- RbNaZnS2 (C2/c): BLYP+D3(BJ) mean atomic volume 24.5 Å³ per atom
- Cu1 K2 O12 Pu3 (P1̄): r²SCAN+U mean atomic volume 15.2 Å³ per atom
- Au1 Cu1 Ga2 Ta8 (P42₁2), superlattice period 2 + 2: MACE-MPA-0 (machine-learned potential) mean atomic volume 17.0 Å³ per atom
- copper germanium telluride (Imm2): r²SCAN mean atomic volume 27.1 Å³ per atom
- Ga2 Mg1 Zn2 (I4/mmm): r²SCAN mean atomic volume 17.4 Å³ per atom
- NaNi2AlO6 (Pnma): r²SCAN+U+rVV10 mean atomic volume 9.1 Å³ per atom
- Hg3 S1 Se1 Te2 Zn1 (Amm2): OFR2 mean atomic volume 29.1 Å³ per atom
- Ca2 Ga4 Pt1 Zn3 (P4̄m2): r²SCAN mean atomic volume 18.7 Å³ per atom
- Se4 Si1 Zn2 (I4̄): r²SCAN+rVV10 mean atomic volume 22.8 Å³ per atom
- zinc-blende aluminum arsenide: LAK mean atomic volume 23.5 Å³ per atom [experimental value: volume = 22.67 Å³/atom (diffraction)]
- ZrIn2Ga (P4/mmm): PBEsol mean atomic volume 20.2 Å³ per atom
- Rb5H3Cl2 (C2/m): HSE06 mean atomic volume 31.4 Å³ per atom